DFT results

LaAuGe (P63mc), element: Au by r²SCAN, harmonic => ratio of the lowest phonon gap's upper edge to its lower (1 if there is no gap) by r2SCAN 1.22, zero-point energy by r2SCAN 20.1 meV per atom, vibrational entropy at 298 K by r2SCAN 132.6 J/(mol K), mean frequency of Au's vibrations by r2SCAN 79 cm⁻¹, mean force constant of Au by r2SCAN 89 N/m, root-mean-square displacement of Au along one axis at 0 K by r2SCAN 0.0355 Å
δ′-LiAl3 (Pm-3m) by DFT-r2SCAN => energy above hull 12 meV/atom, cohesive energy 3.17 eV/atom, states at Fermi level 0.30 per eV per atom, unenhanced Sommerfeld coefficient 2.84 mJ/(mol K²), density 2.28 g/cm³
FePd6Al (Cmmm) by DFT-r2SCAN => energy above hull 25 meV/atom, cohesive energy 4.49 eV/atom, states at Fermi level 0.46 per eV per atom, unenhanced Sommerfeld coefficient 8.64 mJ/(mol K²), density 10.31 g/cm³
Pd8BiTe2 (C2/m) by DFT-r2SCAN => energy above hull 19 meV/atom, cohesive energy 3.87 eV/atom, states at Fermi level 0.41 per eV per atom, unenhanced Sommerfeld coefficient 10.6 mJ/(mol K²), density 11.28 g/cm³, formation energy with spin-orbit coupling -0.239 eV/atom
CuPdRh2O6 (Cmmm) by r²SCAN+U => energy above hull 83 meV/atom, states at Fermi level 0.26 per eV per atom, unenhanced Sommerfeld coefficient 6.2 mJ/(mol K²), density 7.14 g/cm³
Tb7MnBr12 (R-3) by r²SCAN+rVV10 => isochoric heat capacity (50 K) 252 J/(mol K), isochoric heat capacity (100 K) 402 J/(mol K), isochoric heat capacity (200 K) 470 J/(mol K), isochoric heat capacity (298 K) 486 J/(mol K), isochoric heat capacity (600 K) 496 J/(mol K), isochoric heat capacity (1000 K) 498 J/(mol K)
Y2CoGa10 (I4/mmm) by DFT-r2SCAN => energy above hull 32 meV/atom, cohesive energy 3.58 eV/atom, states at Fermi level 0.21 per eV per atom, unenhanced Sommerfeld coefficient 6.5 mJ/(mol K²), density 6.57 g/cm³
BaSrMgWO6 (F-43m) by DFT-r2SCAN => vibrational entropy (50 K) 20 J/(mol K), vibrational entropy (100 K) 68 J/(mol K), vibrational entropy (200 K) 157 J/(mol K), vibrational entropy (298 K) 229 J/(mol K), vibrational entropy (600 K) 381 J/(mol K), vibrational entropy (1000 K) 503 J/(mol K)
Mo2Co3Ga (P63/mmc) by DFT-r2SCAN => energy above hull 80 meV/atom, cohesive energy 4.74 eV/atom, states at Fermi level 0.81 per eV per atom, unenhanced Sommerfeld coefficient 11.40 mJ/(mol K²), density 9.47 g/cm³
In2USe3 (C2/m) by r²SCAN+rVV10 => energy above hull 110 meV/atom, cohesive energy 4.14 eV/atom, states at Fermi level 0.23 per eV per atom, unenhanced Sommerfeld coefficient 3.18 mJ/(mol K²), density 6.71 g/cm³, formation energy with spin-orbit coupling -0.902 eV/atom
Ca2Rh3Ir (P63/mmc) by DFT-r2SCAN => energy above hull 0.0 meV/atom, cohesive energy 5.08 eV/atom, states at Fermi level 0.62 per eV per atom, unenhanced Sommerfeld coefficient 8.82 mJ/(mol K²), density 9.17 g/cm³, formation energy with spin-orbit coupling -0.478 eV/atom
ThCr2Si2-type SrCo2Si2 (I4/mmm) by PBEsol+DMFT => electronic heat capacity coefficient γ 5.505 mJ/(mol K²)
CaYPt2In4 (Amm2) by DFT-r2SCAN => energy above hull 8 meV/atom, cohesive energy 4.24 eV/atom, states at Fermi level 0.43 per eV per atom, unenhanced Sommerfeld coefficient 8.08 mJ/(mol K²), density 9.10 g/cm³, formation energy with spin-orbit coupling -0.841 eV/atom
V6TeSe (P-3) by PBEsol+DMFT => electronic heat capacity coefficient γ 17.104 mJ/(mol K²)
La6Ir2In (C2/m) by DFT-r2SCAN => energy above hull 77 meV/atom, cohesive energy 5.03 eV/atom, states at Fermi level 0.72 per eV per atom, unenhanced Sommerfeld coefficient 15.30 mJ/(mol K²), density 8.21 g/cm³, formation energy with spin-orbit coupling -0.546 eV/atom
Ag8Al2Sn (C2/m) by DFT-r2SCAN => energy above hull 51 meV/atom, cohesive energy 3.04 eV/atom, states at Fermi level 0.26 per eV per atom, unenhanced Sommerfeld coefficient 6.7 mJ/(mol K²), density 8.99 g/cm³, formation energy with spin-orbit coupling -0.006 eV/atom
rock-salt ScS (Fm-3m), spin-orbit: if heavy by r²SCAN with the coupling to phonons => Sommerfeld coefficient γ in r2SCAN, with any correction for spin-orbit coupling 4.51 mJ/(mol K²); vs experiment: Sommerfeld coefficient = 5.16 mJ/(mol K²) (below 9 K, from the specific heat, on a polycrystal)
RuAl3 (Pm-3n) by PET-OMAD-S (machine-learned potential) => lowest optical phonon at the zone centre (negative if imaginary) 131.3 cm⁻¹, mean linear thermal expansion coefficient at 300 K 12.16 10⁻⁶/K, mean Grüneisen parameter at 300 K 2.052, heat capacity at constant pressure at 300 K 90.24 J/(mol K), entropy at 298.15 K 104.36 J/(mol K)
Sr4RhTi3O12 (C2/m) by DFT-r2SCAN => energy above hull 3 meV/atom, cohesive energy 6.09 eV/atom, states at Fermi level 0.27 per eV per atom, unenhanced Sommerfeld coefficient 13.0 mJ/(mol K²), density 5.49 g/cm³
Cr4Al11 (P-1), pressurized to 12 GPa by PBEsol+DMFT => electronic heat capacity coefficient γ 30.25 mJ/(mol K²)
Zr2BS (P63/mmc) by DFT-r2SCAN => energy above hull 0.0 meV/atom, cohesive energy 6.51 eV/atom, states at Fermi level 0.40 per eV per atom, unenhanced Sommerfeld coefficient 3.76 mJ/(mol K²), density 5.65 g/cm³
BaSrMnCu2As2O2 (I4mm) by DFT-r2SCAN => energy above hull 15 meV/atom, cohesive energy 4.39 eV/atom, states at Fermi level 0.29 per eV per atom, unenhanced Sommerfeld coefficient 6.12 mJ/(mol K²), density 6.30 g/cm³
MnAu4Sn (P4/mmm) by DFT-r2SCAN => energy above hull 59 meV/atom, cohesive energy 3.51 eV/atom, states at Fermi level 0.30 per eV per atom, unenhanced Sommerfeld coefficient 4.20 mJ/(mol K²), density 14.43 g/cm³, formation energy with spin-orbit coupling -0.143 eV/atom
RuSe2 (P42/mnm) by PBEsol+DMFT => electronic heat capacity coefficient γ 3.429 mJ/(mol K²)